Simulation summary

tungsten triselenide (WSe₃) (P2) was studied in r2SCAN+rVV10, where its cell volume per atom equals 26.4 Å3/atom.
PtCoSi₄ (P4/mmm) was studied in r2SCAN, where its cell volume per atom equals 14.1 Å3/atom.
Within r2SCAN+U+rVV10, Mn₂LiRb₃Cl₈ (P3̄m1) is found to have a cell volume per atom of 28.2 Å3/atom.
AlNi₂TaTiSi₃ (Pmm2) was studied in r2SCAN, where its cell volume per atom equals 13.4 Å3/atom.
Measurements on K2Ti6O13 (C2/m) find a volume of 12.73 Å³/atom (diffraction). jeppeite (potassium hexatitanate) was studied in BEEF-vdW, where its cell volume per atom equals 13.2 Å3/atom.
Within r2SCAN+U+rVV10, Li4Cr5F30 (P-1) is found to have a cell volume per atom of 11.2 Å3/atom.
Within r2SCAN, ZrTh₃O₈ (R3̄m) is found to have a cell volume per atom of 13.8 Å3/atom.
In experiments on GaIr (Pm-3m), the volume is 13.55 Å³/atom (diffraction). GaIr (P6₃/mmc) was studied in rMS-RPBEl, where its cell volume per atom equals 15.7 Å3/atom.
Within PET-OMat-S (machine-learned potential), Cu2InGaS4 (I-4) is found to have a cell volume per atom of 20.4 Å3/atom.
AuRb₄Br₇ (C2/m) was studied in r2SCAN+rVV10, where its cell volume per atom equals 37.5 Å3/atom.
Ga₂NiSc₅ (Pbam) was studied in r2SCAN, where its cell volume per atom equals 19.6 Å3/atom.
Within r2SCAN, Cu₃Cr₂Sb₄ (P6₃/mmc) is found to have a cell volume per atom of 18.5 Å3/atom.
MnTaSc₂ (Imm2) was studied in PET-OMat-S (machine-learned potential), where its cell volume per atom equals 18.6 Å3/atom.
SnCoAl₂ (P6₃/mmc) was studied in SevenNet-l3i5 (machine-learned potential), where its cell volume per atom equals 16.3 Å3/atom.
Within r2SCAN, TmRu2 (P63/mmc) (no spin) is found to have a cell volume per atom of 17.1 Å3/atom.
AuNiTe (F4̄3m) was studied in r2SCAN+rVV10, where its cell volume per atom equals 18.8 Å3/atom.